Formula	System	expt.	Method	Remark	Lattice contribution to the thermal conductivity normal to the c axis at 300 K [W/(m·K)]	κL along the c axis at 300 K [W/(m·K)]
rhombohedral perovskite lanthanum aluminium oxide	uniaxially strained by -1.2% along [1-100]	unstrained LaAlO3 (R-3c): thermal conductivity 0.32 W/(cm K), or 32 W/(m K) (single crystal, substrate at superconducting YBCO bolometer operating temperature), thermal conductivity 9 W/(m K) (295 K)	PBEsol	doubtful: the cells may differ in a second way, such as a distortion that only some of them made, so their differences needn't come from the stated change	9.287	8.789